According to GGA-PBEsol, La2FeAlO6 in C2/m (remark: not the ground state) has a maximum local spin moment of 3.879 μ_B.

At the vdW-DF-cx level, stannite-type Cu2CoGeSe4 shows a maximum local spin moment of 1.993 μ_B.

According to GGA-PBEsol, tungsten incorporated on the scandium sublattice (W_Sc) (site 1 of 2) in cubic scandium sesquioxide in No. 206 (1 out of 16) (remark: doubtful) has a maximum local spin moment of 1.481 μ_B.

At the r²SCAN+D3(BJ) level, Ba2V2Se2OF2 in No. 139 (uniaxial strain ∥ [100]: +1.5%, transverse dimensions constant) (remark: not the ground state) shows a maximum local spin moment of 2.374 μ_B, a strain-induced change in total energy of 2.068 meV/atom and a tension-positive uniaxial stress of 2.283 GPa.

According to HISS, LaNiO4 in No. 2 (-2% [001] uniaxial strain) has a maximum local spin moment of 0.892 μ_B.

According to HSE, CrFeIr2 in No. 47 (+3% biaxial strain parallel to (001), zero out-of-plane strain) (remark: doubtful: the run may have ended in a false, metastable or unconverged electronic or spin state) has a maximum local spin moment of 3.519 μ_B.

According to rMS-RPBEl, MoZrTi2O8 in No. 89 (at 3 GPa) has a maximum local spin moment of 1.646 μ_B.

According to PBEsol+U+SOC, AmI2 in P21/c has a maximum local spin moment of 6.839 μ_B and a magnitude of the largest atomic orbital magnetic moment of 0.150 μ_B.

According to TM, Co9ZnGa2 in No. 123 (-4.5% (001) biaxial strain) has a maximum local spin moment of 1.667 μ_B.

At the HSEsol level, 2H-VTe2 in P63/mmc shows a maximum local spin moment of 1.473 μ_B.

According to r²SCAN, FeSnF6 in No. 148 has a maximum local spin moment of 3.627 μ_B.

At the TASK level, CaMnSb2 in No. 129 (+3% (001) biaxial strain) shows a maximum local spin moment of 4.339 μ_B.

At the DFT-LDA level, Ba2LaRuO6 in No. 148 (+0.75% (0001) biaxial strain) (remark: not the ground state) shows a maximum local spin moment of 1.841 μ_B. Experimentally, unstrained Ba2LaRuO6 (P-1) has an ordered moment of 1.96 μB (powder, for Ru, neutron diffraction).

According to TASK, Na2ScTiO4 in No. 10 (+0.8% (001) biaxial strain) has a maximum local spin moment of 0.910 μ_B.

According to v2-sregTM, an isolated sheet of Fe2Ga2S5 in No. 164 (2-layer stack) (remark: not the ground state) has a maximum local spin moment of 3.442 μ_B.

At the DFT-LDA level, La2MnZnAs2S2 in No. 115 (+1% (100) biaxial strain) shows a maximum local spin moment of 3.498 μ_B.

At the HSE level, the (001) facet of CuCo2As2O8 in No. 2 (18.7 Å thick) shows a maximum local spin moment of 2.683 μ_B.

According to PBEsol+SOC, Mn2CoAl in No. 216 (-1% [001] uniaxial strain) has a maximum local spin moment of 3.050 μ_B and a magnitude of the largest atomic orbital magnetic moment of 0.059 μ_B.

At the BEEF-vdW level, LiOsF6 in No. 148 shows a maximum local spin moment of 2.222 μ_B.

At the WC level, InNiO3 in No. 161 shows a maximum local spin moment of 0.721 μ_B.

At the GGA-PBEsol level, Li3CeSb2 in P-3m1 (+2.4% shear strain between [11-20] and [1-100]) shows a maximum local spin moment of 0.876 μ_B, a strain-induced change in total energy of 1.574 meV/atom and a shear stress of 0.973 GPa.

According to HSE, ZnNiO2 in No. 160 (uudd state) has a maximum local spin moment of 1.720 μ_B.

According to rVV10, an isolated sheet of CrSeI in No. 11 (2-layer stack) has a maximum local spin moment of 2.968 μ_B.

According to PBEsol+U, H4FeO2Br2 in No. 12 has a maximum local spin moment of 3.725 μ_B.

According to HSE, NaTlFe2Te4 in No. 5 has a maximum local spin moment of 3.376 μ_B.

According to HSE, Sr2CoO2ClI in No. 107 has a maximum local spin moment of 2.691 μ_B.

According to r²SCAN, tungsten incorporated on the molybdenum sublattice (W_Mo) (site 2 of 2) in Y3MoO6 in No. 148 (1 out of 4) has a maximum local spin moment of 1.985 μ_B.

According to rev-vdW-DF2+U, CaNi4O8 in R-3m (-0.5% uniaxial strain along [0001]) has a maximum local spin moment of 1.730 μ_B.

According to GGA-PBEsol, HoBi2O4I in No. 123 has a maximum local spin moment of 3.826 μ_B.

At the SCAN+rVV10 level, CaMnS2O8 in No. 12 shows a maximum local spin moment of 4.581 μ_B.

According to r²SCAN, PbReF6 in R-3 has a maximum local spin moment of 2.422 μ_B.

At the GGA-PBEsol level, Cd3Dy in No. 139 (-1.2% [110] uniaxial strain) (remark: doubtful: the cells may differ in a second way, such as a distortion that only some of them made, so their differences needn't come from the stated change) shows a maximum local spin moment of 4.536 μ_B.